Simulation summary

Crystal & Symmetry & Method & Remark & Formation energy from the elements [eV per atom] & expt. \\
\hline
Sn$_{2}$PaK$_{3}$S$_{6}$ & C2/m & r²SCAN+rVV10 & - & -1.34 & - \\
L12 Pd$_{3}$Fe & - & r²SCAN0 & - & -0.35 & formation enthalpy -63.99 kJ/mol, or -0.1658 eV/atom (high-temperature direct synthesis calorimetry) \\
CoMn$_{2}$Si & F-43m & DFT-r2SCAN & - & -0.20 & - \\
NpMnRbS$_{4}$ & P2$_{1}$/m & r²SCAN+rVV10 & - & -1.41 & - \\
Mg2BiS & R-3m & DFT-r2SCAN & - & -0.87 & - \\
ordered Hf$_{0.25}$Zr$_{0.75}$Ta$_{0.5}$Nb$_{0.5}$Ge & C2 & DFT-HSE06 & - & -0.78 & - \\
Zn$_{4}$SrS$_{5}$ & P2$_{1}$3 & r²SCAN+rVV10 & - & -1.19 & - \\
CBrN & Pmmn & DFT (LDA) & doubtful: it includes the strain energy of another functional's geometry & 0.43 & formation enthalpy 33.58 kcal/mol (298 K) \\
SnY$_{4}$PTe$_{2}$ & P2/m & DFT-HSE06 & doubtful: it includes the strain energy of another functional's geometry & -1.51 & - \\
W2Re & Cmmm & DFT-PBEsol & - & 0.06 & - \\
NiCo$_{4}$RuTa$_{4}$ & P4/mmm & DFT-PBEsol & - & -0.15 & - \\
NaCaB$_{5}$O$_{6}$(OH)$_{6}$·5H$_{2}$O & P-1 & PBE+D3 & - & -1.68 & - \\
Bi$_{3}$Sr$_{2}$ & Pnna & DFT-r2SCAN & - & -0.84 & - \\
KI & Fm-3m & BLYP & - & -1.59 & formation enthalpy -327.7 kJ/mol (298 K, thermochemical tables) \\
TiTe3 & P4/mmm & SCAN+rVV10 & - & -0.19 & - \\
Ta$_{8}$Cu$_{3}$S$_{24}$ & Pm & DFT-r2SCAN & - & -0.91 & - \\